DFT results

Within r2SCAN+rVV10, TaAu2 (P6/mmm, no. 191) is found to have a V/N of 17 Å³ per atom.
CePaN2Se (I4mm) was studied in r²SCAN, where its V/N equals 19 Å³ per atom.
La16ThScZn18Si18 (P-6) was studied in r²SCAN, where its V/N equals 22 Å³ per atom.
chalcopyrite LiInTe2 (I-42d, no. 122) (+2.4% biaxial strain in the (110) plane) was studied in r2SCAN+D3(BJ), where its V/N equals 33 Å³ per atom.
InGa2P3 (Cc, no. 9) was studied in SCAN+rVV10, where its V/N equals 22 Å³ per atom.
In experiments on CaTiF6 (R-3m), the volume is 16.99 Å³/atom (diffraction). CaTiF6 (Fm-3m) was studied in LDA, where its V/N equals 17 Å³ per atom.
Nb4MoN5 (Amm2, no. 38) was studied in r²SCAN, where its V/N equals 11 Å³ per atom.
MgPdInSb3 (P3m1) was studied in r2SCAN+rVV10, where its V/N equals 27 Å³ per atom.
MoFe2ScN (P4/mmm, no. 123) was studied in GGA-PBEsol, where its V/N equals 12 Å³ per atom.
Within BLYP, Pt2AgNiSi4 (Pm, no. 6) is found to have a V/N of 16 Å³ per atom.
Y2Au2In3 (C2/m, no. 12) was studied in r²SCAN, where its V/N equals 23 Å³ per atom.
Within rMS-RPBEl, Y2NBi (P4/nmm) is found to have a V/N of 24 Å³ per atom.
Within r²SCAN, ordered MgGe0.5Si0.5N2 (I-4, no. 82) is found to have a V/N of 11 Å³ per atom.
Within r2SCAN+rVV10, ordered K0.5Na0.5YCl4 (P2/m, no. 10) is found to have a V/N of 29 Å³ per atom.
Mg3SbN (Pm-3m) was studied in r²SCAN, where its V/N equals 16 Å³ per atom.
Sr3Mg3Ag2 (Pnma, no. 62) was studied in r²SCAN, where its V/N equals 31 Å³ per atom.
VMoCr14 (Cmmm, no. 65) was studied in r²SCAN, where its V/N equals 13 Å³ per atom.
A15 Mo3Ir (at 5 GPa) was studied in AM05, where its V/N equals 15 Å³ per atom.
Within r²SCAN, PdPt14Zn (Amm2, no. 38) is found to have a V/N of 15 Å³ per atom.
As measured, unstrained Ti (P63/mmc) has a volume of 17.64 Å³/atom (diffraction). α-Ti (P63/mmc) (-1% uniaxial strain along [11-20]) was studied in AM05, where its V/N equals 17 Å³ per atom.
NpPd2Si2 (I4/mmm, no. 139) (+2.4% biaxial strain in the (110) plane) was studied in CHGNet 0.3.0 (machine-learned potential) (remark: not the ground state), where its V/N equals 17 Å³ per atom.
Within MS2, YRu2AlSi (I4mm) is found to have a V/N of 17 Å³ per atom.
Within r²SCAN, LaMgPt2Si2 (P-3m1, no. 164) is found to have a V/N of 19 Å³ per atom.
Bi4As2S3 (P-3m1, no. 164) was studied in r2SCAN+rVV10, where its V/N equals 27 Å³ per atom.
In the lab, unstrained CO2 (Pa-3) shows a volume of 14.82 Å³/atom (150 K, diffraction). Within PBEsol+D3, CO2 phase III (+1.2% uniaxial strain along [100]) is found to have a V/N of 14 Å³ per atom.
AuGeSb (P3m1, no. 156) was studied in r²SCAN, where its V/N equals 22 Å³ per atom.
Within rVV10, AsOF (Cc, no. 9) is found to have a V/N of 16 Å³ per atom.
Within r2SCAN+rVV10, USe2Br2 (P-1, no. 2) is found to have a V/N of 31 Å³ per atom.
Within r2SCAN+rVV10, K2NaVS4 (Pmn21) is found to have a V/N of 28 Å³ per atom.
PtSeTe (C2/m) was studied in PET-OMat-S (machine-learned potential), where its V/N equals 25 Å³ per atom.
NaGaGe2Se6 (Cc, no. 9) was studied in r2SCAN+rVV10, where its V/N equals 27 Å³ per atom.
In experiments on C10H8Br2Cl2N2Pd (P-1), the volume is 14.00 Å³/atom (150 K, diffraction). C10H8Br2Cl2N2Pd (P-1, no. 2) was studied in r2SCAN+D3(BJ)-ATM, where its V/N equals 14 Å³ per atom.